First-principles data

NbO$_8$V$_7$ (C2/m) by r²SCAN+U -> cell volume per atom 10.2 Å³/atom
AsIn$_3$P$_2$ (C222) by PET-OMAD-S+D3(BJ) (machine-learned potential) -> cell volume per atom 25.5 Å³/atom
ScSe$_2$Y (P4/mmm) by PBEsol -> cell volume per atom 21.5 Å³/atom
CaCoCuTiV (Cmcm) by r2SCAN -> cell volume per atom 18.4 Å³/atom
RbCsMgBrCl3 (I4mm), +3% biaxial strain in the (001) plane by PBEsol+D3(BJ)+SOC -> cell volume per atom 30.2 Å³/atom
CaO$_7$Si$_2$Sn (C2) by rigid-ion Morse (force field) -> cell volume per atom 12.3 Å³/atom
ordered Ta$_{0.5}$Nb$_{0.5}$I$_3$Br (C2), -0.75% uniaxial deformation along [010] by HSE06+D3 -> cell volume per atom 35.9 Å³/atom
C$_2$CuNb$_4$S (P$\bar{6}$m2) by r2SCAN -> cell volume per atom 13.8 Å³/atom
Gd$_2$O$_3$ (P6$_3$/mmc) by LC-ωPBE -> cell volume per atom 16.0 Å³/atom [observed: Gd2O3 (Ia-3): volume = 15.70 Å³/atom (diffraction)]
IrMnO$_6$Y$_2$ (P2$_1$/c) by HSE06 -> cell volume per atom 11.3 Å³/atom
EuNa$_4$Po$_6$Si$_2$ (C2) by r²SCAN+rVV10 -> cell volume per atom 33.0 Å³/atom
CaCu$_2$GaSi (Imm2) by r2SCAN -> cell volume per atom 16.8 Å³/atom
Hf4MoS (C2/m) by r2SCAN -> cell volume per atom 20.0 Å³/atom
ZrTiTa2Co2 (Cmme), 2 + 2 superlattice by EAM (force field) -> cell volume per atom 16.3 Å³/atom
MnS$_4$Y$_2$ (Fd$\bar{3}$m), +3% uniaxial deformation along [001] by LDA -> cell volume per atom 22.6 Å³/atom
MoCoSi (Pnma) by r2SCAN -> cell volume per atom 12.4 Å³/atom